Calculated properties

Formula & Symmetry & System & Theory & Remark & Result & lab value \\
\hline
TaTl$_3$Se$_3$S & R3m, No. 160 & - & r2SCAN+rVV10 & - & bulk over shear modulus 3.31; longitudinal sound speed 2.23 km/s; transverse sound speed 1.04 km/s; mean sound speed 1.17 km/s; Debye temperature 112 K; minimum lattice thermal conductivity 0.25 W/(m K) & - \\
ZnSrO$_2$ & I-42d, No. 122 & - & r2SCAN & elastically unstable & elastic constant (C11) 232 GPa; elastic constant (C12) 95.0 GPa; elastic constant (C13) 70.6 GPa; elastic constant (C33) 78.7 GPa; elastic constant (C44) 30.8 GPa; elastic constant (C66) -35.7 GPa & - \\
ordered In$_{0.5}$Ga$_{0.5}$N & I-42d, No. 122 & - & GW (G₀W₀@r2SCAN) & - & computed least direct gap 1.49 eV; quasiparticle weight at valence top 0.76; quasiparticle weight at conduction bottom 0.80; computed band gap with spin-orbit coupling 1.49 eV; computed least direct gap with spin-orbit coupling 1.49 eV & In0.5Ga0.5N (alloy, wurtzite, P63mc): band gap 1.75 eV (film, 295 K, optical absorption) \\
Al$_4$NiLaGe$_2$ & R-3m, No. 166 & - & r2SCAN & - & states at the Fermi level 0.18 per eV per atom & - \\
NbInCa$_2$O$_6$ & P2$_1$/c, No. 14 & at 300 K & r2SCAN & - & lattice thermal conductivity 4.6 W/(m K); isotopically pure lattice thermal conductivity 4.6 W/(m K); lattice thermal conductivity in 100 nm grains 3.3 W/(m K); lattice thermal diffusivity 1.7 mm²/s; isochoric heat capacity 2.64 MJ/(m³ K); heat capacity weighted anharmonic linewidth percent of frequency 2.6 & - \\
2H-CuYO$_2$ & P6$_3$/mmc, No. 194 & Cu self-interstitial, in the growth that favours it most & r2SCAN with HSE06 band edges & further charges may be stable & formation energy with Fermi level in mid gap 2.03 eV & - \\
RuPrBa$_2$O$_6$ & C2/m, No. 12 & 99Ru nuclear gamma resonance (NGR) spectrum & r2SCAN & - & isomer shift against Ru metal (Ru) 0.09 mm/s; quadrupole coupling (Ru) 0.02 mm/s; field gradient Vzz (Ru) 0.27 ×10²¹ V/m²; field gradient's asymmetry (Ru) 0.27 & - \\
CuLaO$_2$ & P6$_3$/mmc, No. 194 & - & PET-MAD-S 1.6+D3(BJ) (machine-learned potential) & - & shear modulus (Hill average) 26.27 GPa; Young's modulus (Hill average) 72.82 GPa; elastic constant C11 158.4 GPa; elastic constant C12 68.76 GPa; elastic constant C13 80.17 GPa; elastic constant C33 190.2 GPa & - \\
GeAs$_2$Se$_4$ & R-3m, No. 166 & - & r2SCAN+rVV10 & - & bulk modulus 44 GPa & - \\
Ag$_3$PO$_4$ & C2/c, No. 15 & - & r2SCAN & - & electron mass (at 10° from the normal to the ab plane) 0.40 m_e; electron mass (along b) 0.62 m_e; electron mass (at 10° from a) 0.96 m_e & - \\
Fe$_6$CaAs$_4$ & P-6m2, No. 187 & - & r2SCAN & - & states at the Fermi level per eV per atom of its element (Ca 3d) 0.19; states at the Fermi level per eV per atom of its element (Fe 3d) 0.67; states at the Fermi level per eV per atom of its element (As 4s) 0.012; states at the Fermi level per eV per atom of its element (As 4p) 0.16 & - \\
Be$_2$BPN$_4$ & I-42m, No. 121 & - & r2SCAN & - & density 3.35 g/cm³; energy above competing phases 81 meV/atom; cohesive energy 5.67 eV/atom & - \\
chalcocyanite (CuSO$_4$) & - & at 300 K & r2SCAN & - & lattice thermal conductivity 2.5 W/(m K); isotopically pure lattice thermal conductivity 2.5 W/(m K); lattice thermal conductivity in 100 nm grains 2.1 W/(m K); lattice thermal diffusivity 1.0 mm²/s; isochoric heat capacity 2.40 MJ/(m³ K); heat capacity weighted anharmonic linewidth percent of frequency 3.0 & - \\
In$_3$Pt$_4$MgSr$_2$ & P-4m2, No. 115 & - & r2SCAN & - & absorption of a small sphere in water (400 to 700 nm) 29 μm²/μm³; absorption of a small sphere in water (700 to 1350 nm) 5.2 μm²/μm³ & - \\
Y2Cu2Sn & Cmmm & - & r2SCAN & - & states at Fermi level with spin-orbit coupling 0.71 per eV per atom & - \\
ordered Mg$_{0.5}$Zn$_{0.5}$MnO$_3$ & R3, No. 146 & at 600 K & r2SCAN+U & - & lattice thermal conductivity (a) 5.9 W/(m K); lattice thermal conductivity (b) 5.9 W/(m K); lattice thermal conductivity (c) 4.0 W/(m K) & - \\
full-Heusler Co$_2$FeGe & - & - & PBEsol+SOC & doubtful: the average over energy may be far from the value at the Fermi level itself, and can even change the other way & density of states within about 0.2 eV of the Fermi level 1.095 states/eV per atom & - \\
Cu$_2$RuTa & I4/mmm, No. 139 & - & r2SCAN & - & reflectance (450 nm) 60 %; reflectance (550 nm) 57 %; reflectance (633 nm) 54 %; reflectance (650 nm) 54 % & - \\
ZnPb$_3$S$_3$Te & R3m, No. 160 & - & r2SCAN & without LO-TO splitting & highest zone-center phonon frequency 297 cm-1 & - \\
FeLaBa$_2$O$_6$ & Fm-3m, No. 225 & - & BLYP & not the ground state & lowest optical phonon at the zone centre (negative if imaginary) -34.01 cm⁻¹ & - \\
Si$_5$O$_{25}$P$_6$ & R-3, No. 148 & O self-interstitial & r2SCAN with HSE06 band edges & further charges may be stable & unpaired electrons (charge 0) 0.00; unpaired electrons (charge -1) 1; unpaired electrons (charge -2) 0.00 & - \\
BeLiSb & P6$_3$mc, No. 186 & - & r2SCAN with spin–orbit coupling & The undoped crystal's own electrons and holes change the coefficient by 10 μV/K or more up to 10¹⁸ per cm³ at 900 K, and the second set's often at heavier doping and lower temperature too. Those values hang on the gap, and on giving electrons and holes the same relaxation time. r2SCAN usually makes a gap too narrow. HSE06 gives these bands a gap of 1.12 eV & undoped conductivity over relaxation time (a, 600 K) 0.00087 ×10¹⁸ per Ω m s; undoped conductivity over relaxation time (a, 900 K) 0.037 ×10¹⁸ per Ω m s; undoped conductivity over relaxation time (c, 600 K) 0.00083 ×10¹⁸ per Ω m s; undoped conductivity over relaxation time (c, 900 K) 0.030 ×10¹⁸ per Ω m s & - \\
InSbS$_3$ & Pnma, No. 62 & - & r2SCAN+rVV10 and r2SCAN & - & strongest infrared line 144 cm-1; strongest infrared line's intensity 705 km/mol; total infrared intensity 2711 km/mol; highest polar longitudinal frequency 324 cm-1 & - \\
PtCoF$_6$ & R-3, No. 148 & - & r2SCAN+U & - & magnetisation 0.35 T & - \\